Computed values

According to DFT-PBEsol, ScPt5P (space group P4/mmm) has a resistivity at 300 K of 15.6 μΩ cm.

At the DFT-r2SCAN level, hexagonal ordered Nb₂Ge₀.₅Si₀.₅N (space group P6̄m2, No. 187) shows a resistivity at 300 K of 45.5 μΩ cm.

According to DFT-PBEsol, rhombohedral Zr₂SnN (space group R3m, No. 160) has a resistivity at 300 K of 16.4 μΩ cm.

At the DFT-r2SCAN level, YPd2Sn (space group Fm-3m) shows a resistivity at 300 K of 100.0 μΩ cm. In experiments on it, the resistivity is 70.45 μΩ cm (polycrystal, 300 K, ac van der Pauw four-probe).

According to DFT-r2SCAN, orthorhombic Pd₂Sn (space group Pnma, No. 62) has a resistivity at 300 K of 19.0 μΩ cm.

According to DFT-PBEsol, hexagonal ordered TbNi₃In₀.₅Al₄.₅ (space group P6/mmm, No. 191) has a resistivity at 300 K of 13.5 μΩ cm.

At the DFT-r2SCAN level, tetragonal Th₂Pd (space group I4/mcm, No. 140) shows a resistivity at 300 K of 51.0 μΩ cm.

According to DFT-r2SCAN, trigonal TiNbSnC (space group P3̄m1, No. 164) has a resistivity at 300 K of 21.8 μΩ cm.

According to PBEsol+SOC, orthorhombic IrIn₂ (space group Fddd, No. 70) has a resistivity at 300 K of 53.0 μΩ cm.

According to DFT-r2SCAN, Mg3ZrIr4 (space group P4/mmm) (on the lattice of Mg3TaIr4) has a resistivity at 300 K of 4.1 μΩ cm.

At the DFT-PBEsol level, tetragonal CaZnAgSi₂ (space group I4̄m2, No. 119) shows a resistivity at 300 K of 11.5 μΩ cm.

At the PBEsol+SOC level, cubic Ba₃Ir₄Sn₄ (space group I4̄3m, No. 217) shows a resistivity at 300 K of 92.0 μΩ cm.

At the DFT-r2SCAN level, Cu2ZrIn (space group Fm-3m) shows a resistivity at 300 K of 15.0 μΩ cm.

According to DFT-r2SCAN, hexagonal MoVN₂ (space group P6̄, No. 174) has a resistivity at 300 K of 14.9 μΩ cm.

According to DFT-PBEsol, tetragonal TiFePt₂ (space group I4/mmm, No. 139) has a resistivity at 300 K of 13.0 μΩ cm.

According to DFT-r2SCAN, orthorhombic ordered ZrTa₀.₅Nb₀.₅Ge (space group Immm, No. 71) has a resistivity at 300 K of 18.0 μΩ cm.

At the DFT-r2SCAN level, cubic V₆PtZn (space group Pm3̄, No. 200) (remark: doubtful) shows a resistivity at 300 K of 114.7 μΩ cm.

According to DFT-PBEsol, orthorhombic MnFe₃B₄ (space group Pmm2, No. 25) has a resistivity at 300 K of 36.0 μΩ cm.

At the DFT-r2SCAN level, tetragonal V₂Pt₃Zn (space group P4/mmm, No. 123) shows a resistivity at 300 K of 18.2 μΩ cm.

At the DFT-r2SCAN level, tetragonal Pt₃Zn (space group I4/mmm, No. 139) (same cell size and shape as Ir₃Zn) shows a resistivity at 300 K of 29.3 μΩ cm.

According to DFT-PBEsol, orthorhombic Ta₂TiCN₂ (space group Ama2, No. 40) has a resistivity at 300 K of 94.2 μΩ cm.

According to DFT-r2SCAN, orthorhombic Ti₄Mo₃Pt (space group Pmmm, No. 47) has a resistivity at 300 K of 25.4 μΩ cm.

At the DFT-r2SCAN level, BiSc3Te2 (space group I4/mmm) shows a resistivity at 300 K of 47.0 μΩ cm.

At the DFT-r2SCAN level, orthorhombic Sc₂Ni₂Ge₃ (space group Cmcm, No. 63) shows a resistivity at 300 K of 61.5 μΩ cm.